DFT results

DFT-r2SCAN run on BiGa₃O₆ (bismuth gallium oxide) [C2/c] finished: calculated minimum direct band gap = 3.35 eV
DFT-HSE06 run on C8H12BGaIN4S2 [C2/m] finished: calculated minimum direct band gap = 3.51 eV, calculated Eg (with SOC) = 3.37 eV, calculated Eg^dir (with SOC) = 3.48 eV
r²SCAN+rVV10 run on Na₄SSe [I4₁/amd] finished: calculated minimum direct band gap = 2.81 eV
DFT-HSE06 run on SmBi₃S₆ (samarium bismuth sulfide) [P2₁/m] (remark: 4f levels left out) finished: calculated minimum direct band gap = 2.01 eV
DFT-r2SCAN run on Tl2SiF6 [R-3m] finished: calculated minimum direct band gap = 5.65 eV
DFT-r2SCAN run on Hf₃N₂O₃ [Cmcm] finished: calculated minimum direct band gap = 3.88 eV, calculated Eg (with SOC) = 3.73 eV
HSEsol run on GeIn₂Te [I4̄2d] finished: calculated minimum direct band gap = 0.49 eV, mass density = 5.64 g/cm³, decomposition energy ΔEd (compound minus competing phases) = 15 meV atom⁻¹
DFT-HSE06 run on B₆O₁₂SZn₄ [I4̄3m] finished: calculated minimum direct band gap = 6.54 eV, calculated Eg (with SOC) = 6.53 eV
r²SCAN+U run on Sr₃TiV₂O₉ (strontium titanium vanadium oxide) [C2] finished: calculated minimum direct band gap = 0.63 eV
DFT-r2SCAN run on Cu₂O₃ (copper sesquioxide) [Fdd2] finished: calculated minimum direct band gap = 0.42 eV
DFT-HSE06 run on CuPt-ordered AlAs₂Ga [R3m] finished: calculated minimum direct band gap = 1.72 eV, calculated Eg (with SOC) = 1.61 eV
DFT-HSE06 run on BrClSn [Pnma] finished: calculated minimum direct band gap = 3.40 eV, calculated Eg (with SOC) = 3.33 eV, calculated Eg^dir (with SOC) = 3.33 eV
r²SCAN0 run on zinc blende GeSi finished: calculated minimum direct band gap = 3.55 eV, mass density = 3.98 g/cm³, decomposition energy ΔEd (compound minus competing phases) = 11 meV atom⁻¹
DFT-HSE06 run on PoS₈Sn₃ [R3̄m] finished: calculated minimum direct band gap = 2.13 eV, calculated Eg (with SOC) = 1.40 eV, calculated Eg^dir (with SOC) = 2.03 eV
DFT-HSE06 run on ScV₂O₆ (scandium vanadium oxide) [Cm] finished: calculated minimum direct band gap = 2.39 eV
DFT-HSE06 run on LaOSe₂V [C2/m] finished: calculated minimum direct band gap = 0.86 eV
DFT-HSE06 run on Rb₃LuCl₆ (rubidium lutetium chloride) [R3̄] finished: calculated minimum direct band gap = 6.52 eV, calculated Eg (with SOC) = 6.48 eV
revPBE+D3 run on Bi₂MnTe₄ (manganese bismuth telluride) [R3̄m] (remark: D3 may have made this false) finished: calculated minimum direct band gap = 0.44 eV; vs observed: band gap = 0.17 eV (single crystal, 30 K, infrared interband onset)
GW (G0W0@r²SCAN) run on BaSiO₃ (barium metasilicate) [R3̄m] finished: calculated minimum direct band gap = 6.65 eV, QP renormalization factor Z_VBM = 0.80, QP weight at the CBM = 0.84, calculated Eg (with SOC) = 6.37 eV, calculated Eg^dir (with SOC) = 6.65 eV
DFT-HSE06 run on Ag₂GeHgSeTe₃ [Cm] finished: calculated minimum direct band gap = 0.52 eV, calculated Eg (with SOC) = 0.36 eV, calculated Eg^dir (with SOC) = 0.36 eV
r²SCAN+rVV10 run on C₆H₁₀AuCl [P4₁] finished: calculated minimum direct band gap = 3.83 eV, calculated Eg (with SOC) = 3.55 eV
DFT-HSE06 run on Rb2CuCrS4 [Fddd] finished: calculated minimum direct band gap = 1.45 eV
r²SCAN+rVV10 run on C₁₃H₁₈N₂O₄ [Cc] finished: calculated minimum direct band gap = 3.30 eV
DFT-HSE06 run on chalcopyrite CuInSe2 [I-42d] finished: calculated minimum direct band gap = 0.76 eV, calculated Eg (with SOC) = 0.67 eV; vs observed: band gap = 1.02 eV (chalcopyrite, 300 K), band gap = 1.04 eV (chalcopyrite)